First-principles data

chalcopyrite ZnSiAs2 in I-42d, Ge substituting for Si, 1 in 8 by evGW0@PBEsol => computed widest gap near the Fermi level 1.179 eV, computed gap between filled and empty levels 1.179 eV [measured: undoped ZnSiAs2 (chalcopyrite, I-42d): band gap = 1.7 eV (298 K)]
Al₂Cs₂P₂O₉ in P-1, no. 2, V_Al⁰ center, 45-atom cell by HSE06 => computed widest gap near the Fermi level 3.567 eV, computed gap between filled and empty levels 0.216 eV, net spin moment of the cell 3 μB, largest spin moment on one atom 0.783 μB
moganite (SiO₂) in C2/c, no. 15 by DD-r²SCANH => computed widest gap near the Fermi level 10.53 eV, computed gap between filled and empty levels 10.53 eV [measured: SiO2 (α-quartz, P3121): band gap = 8.9 eV]
c-Zr₃N₄, Sn_Zr center, 1 in 12 by HSE06 => computed widest gap near the Fermi level 1.901 eV, computed gap between filled and empty levels 1.901 eV [measured: undoped Zr3N4 (cubic (c-Zr3N4), I-43d): band gap = 1.6 eV]
β-Y2Si2O7 in C2/m, Sn substituting for Y, 1 in 6 by HSEsol => computed widest gap near the Fermi level 3.142 eV, computed gap between filled and empty levels 1.276 eV, net spin moment of the cell 1 μB, largest spin moment on one atom 0.253 μB
Cu₂B₂SSe₃ in C2, no. 5, As_S center, 1 in 4 by DD-RSH-CAM => computed widest gap near the Fermi level 1.452 eV, net spin moment of the cell 1 μB, largest spin moment on one atom 0.175 μB
Ge in P-3m1, no. 164, Ti_Ge center, 1 in 36 by r²SCAN50 => computed widest gap near the Fermi level 3.015 eV, computed gap between filled and empty levels 3.015 eV
hexagonal LaH₃O₃ in P6₃/m, no. 176 by HSE06 => computed widest gap near the Fermi level 5.415 eV, computed gap between filled and empty levels 5.415 eV
Al₃Ga₂As₄Sb in Imm2, no. 44, V_Al⁰ center (site 1 of 3), 30-atom cell by LDA => computed widest gap near the Fermi level 0.480 eV, computed gap between filled and empty levels 0.000 eV
CuC₂NH₂Br, ultrathin sheet by r²SCAN => computed widest gap near the Fermi level 0.879 eV, computed gap between filled and empty levels 0.879 eV
α-PbO2-type GeO2 in Pbcn, Ru substituting for Ge, 1 in 8 by r²SCAN+D3(BJ) (remark: doubtful) => computed widest gap near the Fermi level 0.520 eV [measured: undoped GeO2 (rutile, P42/mnm): band gap = 4.68 eV]
MoWS₂Te₂ in Pm, no. 6 by HSE06 => computed widest gap near the Fermi level 1.020 eV, computed gap between filled and empty levels 1.020 eV
Sn₂Mg₂P₃As in C2, no. 5, Ag_Mg center, 1 in 12 by optB88-vdW => computed widest gap near the Fermi level 0.828 eV, computed gap between filled and empty levels 0.000 eV
TaLi₃O₄ in P2/c, no. 13, V_Li⁰ center (site 4 of 6), 48-atom cell by LDA => computed widest gap near the Fermi level 4.261 eV, computed gap between filled and empty levels 0.079 eV [measured: undoped TaLi3O4 (alloy, Fm-3m): band gap = 4.65 eV]
CsB₃H₈ in Cmcm, no. 63, V_H⁰ center (site 2 of 3), 72-atom cell by PBE0 (remark: doubtful) => computed widest gap near the Fermi level 3.133 eV
MgMnCo3O8 in C2, neutral Mn interstitial, 26-atom cell by PBEsol0 (remark: doubtful) => computed widest gap near the Fermi level 2.031 eV, computed gap between filled and empty levels 2.031 eV
LiNbO3-type SnZnO₃, Ir_Sn center, 1 in 8 by HSE06 => computed widest gap near the Fermi level 1.785 eV, computed gap between filled and empty levels 1.785 eV, net spin moment of the cell 1 μB, largest spin moment on one atom 0.621 μB [measured: undoped SnZnO3 (R3c): band gap = 3.4 eV]
PtSn₃SSe₇ in P1, no. 1, Te_Se center (site 7 of 7), 1 in 14 by SCAN0 (remark: doubtful) => computed widest gap near the Fermi level 1.473 eV, computed gap between filled and empty levels 1.473 eV
SnPbSr₂O₆ in P2₁/c, no. 14, Pb_Sn⁰ center, 40-atom cell by HSE06 => computed widest gap near the Fermi level 2.034 eV, computed gap between filled and empty levels 2.034 eV
NbLaBa₂O₆ in C2/m, no. 12, Rb_Ba center, 1 in 6 by GGA-PBEsol => computed widest gap near the Fermi level 3.156 eV, computed gap between filled and empty levels 0.000 eV
Ba7Sb4O in C2/m, neutral Ba vacancy (site 4 of 4), 36-atom cell by GGA-PBEsol => computed widest gap near the Fermi level 1.004 eV, computed gap between filled and empty levels 0.000 eV
SrLu2O4 in Fddd, Ba substituting for Sr, 1 in 4 by GGA-PBEsol (remark: doubtful: it relaxed to a cell whose proportions differ from the given one's by over 8%) => computed widest gap near the Fermi level 2.992 eV, computed gap between filled and empty levels 2.992 eV
Pb₃SSeTe in P3m1, no. 156 by HSE06 => computed widest gap near the Fermi level 0.944 eV, computed gap between filled and empty levels 0.944 eV
Sn₂Zn₃MgSO₇ in Cm, no. 8, middle pair by HSE06 => computed widest gap near the Fermi level 2.767 eV, computed gap between filled and empty levels 2.767 eV, interaction energy of the pair (negative for attraction) -0.856 eV
ZrSiO4 in I41/amd by vdW-DF3-opt1 => computed widest gap near the Fermi level 4.691 eV, computed gap between filled and empty levels 4.691 eV [measured: band gap = 6.5 eV (body-centred tetragonal, approximate)]
Rb₃FrTe₂ in P-4m2, no. 115, I_Te center, 1 in 8 by DD-PBE0 (remark: doubtful: the k-mesh, or the interpolation on it, may be too coarse) => computed widest gap near the Fermi level 2.088 eV, net spin moment of the cell 1 μB
RhScSr₃O₆ in R-3c, no. 167, Ir_Rh center, 1 in 4 by r²SCAN+rVV10 => computed widest gap near the Fermi level 2.579 eV, computed gap between filled and empty levels 2.579 eV
β-Si₃N₄, Sb_Si center, 1 in 12 by TPSS (remark: doubtful: the moment doesn't fit the electron count, so bands are partly filled on this k-mesh) => computed widest gap near the Fermi level 1.900 eV, computed gap between filled and empty levels 0.000 eV [measured: undoped Si3N4 (amorphous): band gap = 5.0 eV (approximate value)]
Fe₂P₂O₇ in C2/m, no. 12, V_O⁰ center (site 1 of 3), 33-atom cell by HSE06 (remark: doubtful) => computed widest gap near the Fermi level 3.514 eV
Cs2RbAlCl6 in Fm-3m, neutral Rb interstitial, 30-atom cell by HSE06 => computed widest gap near the Fermi level 4.287 eV, computed gap between filled and empty levels 0.956 eV, net spin moment of the cell 1 μB, largest spin moment on one atom 0.446 μB
Cd₂MgS₃ in Immm, no. 71, Br_S center (site 2 of 2), 1 in 15 by r²SCAN-L => computed widest gap near the Fermi level 1.180 eV, computed gap between filled and empty levels 0.000 eV
In₈Te₂Se₃S₃ in Pm, no. 6 by HSE06+D3(BJ) => computed widest gap near the Fermi level 1.277 eV, computed gap between filled and empty levels 1.277 eV